Computed values

compound & space group & case & theory & remark & result & expt. \\
\hline
In2BPAs2 & I-4m2 & - & SevenNet-0 (machine-learned potential) & - & lowest Γ-point phonon frequency excluding acoustic modes (imaginary reported as negative) 43.81 cm-1 & - \\
LiCa$_{2}$Si$_{3}$ & Fmmm & - & r²SCAN & - & average volume per atom 21.2 Å³/atom & LiCa2Si3 (Pnnm): volume = 21.59 Å³/atom (diffraction) \\
ordered In$_{0.5}$Ga$_{0.5}$Sb & P3m1 & (0001) in-plane biaxial strain of +2% & PET-OMat-S+D3(BJ) (machine-learned potential) & - & lowest Γ-point phonon frequency excluding acoustic modes (imaginary reported as negative) 29.01 cm-1 & - \\
Ba$_{3}$ZrTi$_{2}$O$_{9}$ & P4mm & under uniaxial strain of +3% in the [100] direction & rigid-ion Morse (force field) & doubtful & elastic strain energy 7.602 meV atom⁻¹; stress along the uniaxial loading direction (positive for tension) 5.757 GPa & - \\
K2Sr2Ir2O9 & P-3m1 & - & r²SCAN & - & average volume per atom 14.3 Å³/atom & - \\
BP (boron monophosphide) & P6$_{3}$/mmc & - & r²SCAN & - & mass density 3.369 g cm⁻³; nearest-neighbor distance averaged over all atoms 2.176 Å; a-axis length 3.069 Å; c 5.049 Å; minimum B–neighbor distance d$_{min}$ 2.176 Å & BP (F-43m): density = 2.9 g/cm³ \\
PtNiSi$_{2}$ & Pmn2$_{1}$ & shear strain of +3.38% between the [010] and [100] directions & SevenNet-0 (machine-learned potential) & - & elastic strain energy 2.293 meV atom⁻¹; shearing stress 1.569 GPa & - \\
CaCrF$_{6}$ & R-3 & - & r²SCAN & - & formation energy per atom -3.33 eV/atom & - \\
RbAcO$_{2}$ & R-3m & temperature: 300, carriers: holes, doping: 19 & AMSET in r2SCAN with spin-orbit coupling & - & Seebeck coefficient calculated with AMSET at room temperature and a hole concentration of 10¹⁹ cm⁻³ 380 uV/K & - \\
TlSe & Fm-3m & - & r2SCAN+rVV10 & - & magnetic moment 0.00 μB/atom & - \\
NbMoRhAl & P4mm & - & r2SCAN+SOC & - & D(E) averaged from about 0.2 eV below to about 0.2 eV above E$_{F}$ 0.803 states/eV per atom; ⟨v$_{F}$⟩ 2.854 10⁵ m/s & - \\
LiNiZnGe & F-43m & - & phonons alone in r2SCAN, at 300 K & - & electron MFP at room temperature from r²SCAN 10.1 nm & - \\
Na5Fe4O8 & P1 & - & r²SCAN & - & mass density 3.44 g cm⁻³; cohesive energy 4.40 eV/atom & - \\
BiSbSe$_{2}$S & P3m1 & - & r2SCAN+D4 & - & magnetic moment 0.00 μB/atom & - \\
Cs$_{3}$Bi$_{2}$Br$_{9}$ (caesium bismuth bromide) & R3m & - & r2SCAN+rVV10 & - & average volume per atom 37.0 Å³/atom & Cs3Bi2Br9 (P-3m1): volume = 38.79 Å³/atom (diffraction) \\
VNbSe$_{4}$ & Pmma & - & r²SCAN & - & D(E) averaged from about 0.4 eV below to about 0.4 eV above E$_{F}$ 0.361 states/eV per atom; DOS spin polarization near E$_{F}$ 87.67 %; highest spin magnetic moment among all atomic sites 1.520 μB & - \\